Sr3Pt2Au2Ge4 (space group Immm) | r2SCAN meta-GGA | energy above the ground-state hull: 15 meV per atom | cohesive energy (E_coh): 4.34 eV per atom | electronic DOS g(E_F): 0.46 per eV per atom | bare Sommerfeld coefficient: 12.1 mJ/(mol K²) | density: 8.87 g/cm^3 | heat of formation with spin-orbit effects included: -0.781 eV per atom
Rh2Si (space group Pnma, No. 62) | r2SCAN meta-GGA | vibrational entropy at 50 K: 5.7 J/(mol K) | vibrational entropy at 100 K: 23.7 J/(mol K) | vibrational entropy at 200 K: 58.5 J/(mol K) | vibrational entropy at 298 K: 84.3 J/(mol K) | vibrational entropy at 600 K: 134.1 J/(mol K) | vibrational entropy at 1000 K: 171.6 J/(mol K)
PtNi3 (space group P6_3/mmc, No. 194) | r2SCAN meta-GGA | energy above the ground-state hull: 33 meV per atom | cohesive energy (E_coh): 4.97 eV per atom | electronic DOS g(E_F): 0.91 per eV per atom | bare Sommerfeld coefficient: 8.60 mJ/(mol K²) | density: 12.91 g/cm^3 | heat of formation with spin-orbit effects included: -0.053 eV per atom
LaCu5 (space group F-43m) | r2SCAN meta-GGA | energy above the ground-state hull: 50 meV per atom | cohesive energy (E_coh): 3.99 eV per atom | electronic DOS g(E_F): 0.40 per eV per atom | bare Sommerfeld coefficient: 5.64 mJ/(mol K²) | density: 8.32 g/cm^3; vs experiment: LaCu5 (Haucke compound, P6/mmm): Sommerfeld coefficient 14.4 mJ/(mol K²) (polycrystal, low-temperature calorimetry)
Pt2SrBa2 (space group P4/mbm, No. 127) | r2SCAN meta-GGA | energy above the ground-state hull: 60 meV per atom | cohesive energy (E_coh): 4.18 eV per atom | electronic DOS g(E_F): 0.31 per eV per atom | bare Sommerfeld coefficient: 3.60 mJ/(mol K²) | density: 7.82 g/cm^3 | heat of formation with spin-orbit effects included: -0.673 eV per atom
α-magnesium hydride (MgH2), pressurized to 3 GPa | DFT (PBEsol) | lowest ω_opt(Γ) (< 0 if imaginary): 145.8 cm⁻¹ | linear thermal expansion coefficient parallel to the c axis at 300 K: 6.269 10⁻⁶/K | heat capacity C_p at 300 K: 35.49 J/(mol K) | entropy at 298.15 K: 32.34 J/(mol K); vs experiment: MgH2 (P42/mnm) at ambient pressure: heat capacity 35.4 J/(mol K) (298.15 K, evaluated compilation), standard entropy 31.1 J/(mol K) (single crystal, 298 K)
Ru3HfN4 (space group Pm-3m, No. 221) | PBEsol+DMFT | Sommerfeld coefficient γ: 52.840 mJ/(mol K²)
NbSrF6 (space group R-3m, No. 166) | r2SCAN meta-GGA | isochoric heat capacity C_V at T = 50 K: 60.0 J/(mol K) | isochoric heat capacity C_V at T = 100 K: 110.4 J/(mol K) | isochoric heat capacity C_V at T = 200 K: 156.8 J/(mol K) | isochoric heat capacity C_V at T = 298 K: 175.2 J/(mol K) | isochoric heat capacity C_V at T = 600 K: 192.8 J/(mol K) | isochoric heat capacity C_V at T = 1000 K: 196.8 J/(mol K)
VFeCoAg (space group Pmmm) | PBEsol+DMFT | Sommerfeld coefficient γ: 32.168 mJ/(mol K²)
AuRh2Pu (space group P4/mmm, No. 123) | r2SCAN meta-GGA | energy above the ground-state hull: 0.0 meV per atom | cohesive energy (E_coh): 4.92 eV per atom | electronic DOS g(E_F): 0.83 per eV per atom | bare Sommerfeld coefficient: 7.88 mJ/(mol K²) | density: 15.51 g/cm^3 | heat of formation with spin-orbit effects included: -0.582 eV per atom
Sn6Au4Sr (space group I-42m, No. 121) | r2SCAN meta-GGA | energy above the ground-state hull: 76 meV per atom | cohesive energy (E_coh): 3.43 eV per atom | electronic DOS g(E_F): 0.28 per eV per atom | bare Sommerfeld coefficient: 7.3 mJ/(mol K²) | density: 9.21 g/cm^3 | heat of formation with spin-orbit effects included: -0.251 eV per atom
Ru5CrV6 (space group Immm, No. 71) | PBEsol+DMFT | Sommerfeld coefficient γ: 40.56 mJ/(mol K²)
CoNiAsO6 (space group P-31c, No. 163) | r2SCAN+U | energy above the ground-state hull: 129 meV per atom | electronic DOS g(E_F): 0.38 per eV per atom | bare Sommerfeld coefficient: 8.10 mJ/(mol K²) | density: 5.65 g/cm^3
NiPdPt2Co2 (space group P4mm, No. 99), +1.5% isotropic strain within the (001) plane | PBEsol+DMFT | Sommerfeld coefficient γ: 116.46 mJ/(mol K²)
Nb4Al2MgO10 (space group Pnnm, No. 58) | r2SCAN, quasi-harmonic to first order, at constant pressure, with the electrons' part, if any | constant-pressure heat capacity C_p at 300 K computed with the r2SCAN functional: 299 J/(mol K)
InCuRhMg (space group Pmmm, No. 47) | r2SCAN meta-GGA | energy above the ground-state hull: 60 meV per atom | cohesive energy (E_coh): 3.69 eV per atom | electronic DOS g(E_F): 0.42 per eV per atom | bare Sommerfeld coefficient: 4.00 mJ/(mol K²) | density: 8.10 g/cm^3
Y4NSeS2 (space group P2/m, No. 10) | r2SCAN meta-GGA | energy above the ground-state hull: 82 meV per atom | cohesive energy (E_coh): 5.76 eV per atom | electronic DOS g(E_F): 0.36 per eV per atom | bare Sommerfeld coefficient: 6.72 mJ/(mol K²) | density: 5.24 g/cm^3
AlNaSi3O8 (space group P-1, No. 2) | a learned potential, quasi-harmonic to first order, at constant pressure, without any electrons' part, on a structure that the potential relaxed and DFT didn't | MLIP-predicted specific heat at constant pressure at 300 K: 204 J/(mol K); vs experiment: heat capacity 49.2 cal/(mol K) (low albite, 300 K, calorimetry)
TiVO3 (space group R-3) | r2SCAN+U | vibrational entropy at 50 K: 2.0 J/(mol K) | vibrational entropy at 100 K: 12.5 J/(mol K) | vibrational entropy at 200 K: 47.0 J/(mol K) | vibrational entropy at 298 K: 80.0 J/(mol K) | vibrational entropy at 600 K: 154.5 J/(mol K) | vibrational entropy at 1000 K: 215.0 J/(mol K)
Ni12Ca2Ge7 (space group P-6, No. 174) | r2SCAN meta-GGA | energy above the ground-state hull: 12 meV per atom | cohesive energy (E_coh): 4.54 eV per atom | electronic DOS g(E_F): 0.65 per eV per atom | bare Sommerfeld coefficient: 32.1 mJ/(mol K²) | density: 7.55 g/cm^3
SnSrBa (space group F-43m, No. 216) | PET-OMAD-S (machine-learned potential) | lowest ω_opt(Γ) (< 0 if imaginary): 96.09 cm⁻¹ | direction-averaged CLTE at 300 K: 20.41 10⁻⁶/K | thermodynamic Grüneisen parameter γ_th at 300 K: 1.426 | heat capacity C_p at 300 K: 75.84 J/(mol K) | entropy at 298.15 K: 154.71 J/(mol K)
Li5NCl2 (space group R-3m) | r2SCAN meta-GGA | vibrational entropy at 50 K: 8.0 J/(mol K) | vibrational entropy at 100 K: 40.0 J/(mol K) | vibrational entropy at 200 K: 112.0 J/(mol K) | vibrational entropy at 298 K: 172.0 J/(mol K) | vibrational entropy at 600 K: 296.0 J/(mol K) | vibrational entropy at 1000 K: 394.4 J/(mol K)
SnCu4Mn (space group F-43m, No. 216) | r2SCAN meta-GGA | isochoric heat capacity C_V at T = 50 K: 51.6 J/(mol K) | isochoric heat capacity C_V at T = 100 K: 103.2 J/(mol K) | isochoric heat capacity C_V at T = 200 K: 134.4 J/(mol K) | isochoric heat capacity C_V at T = 298 K: 142.2 J/(mol K) | isochoric heat capacity C_V at T = 600 K: 147.6 J/(mol K) | isochoric heat capacity C_V at T = 1000 K: 148.8 J/(mol K)
Ni4MgO8 (space group R-3m, No. 166) | r2SCAN+U | vibrational entropy at 50 K: 5 J/(mol K) | vibrational entropy at 100 K: 27 J/(mol K) | vibrational entropy at 200 K: 95 J/(mol K) | vibrational entropy at 298 K: 170 J/(mol K) | vibrational entropy at 600 K: 354 J/(mol K) | vibrational entropy at 1000 K: 508 J/(mol K)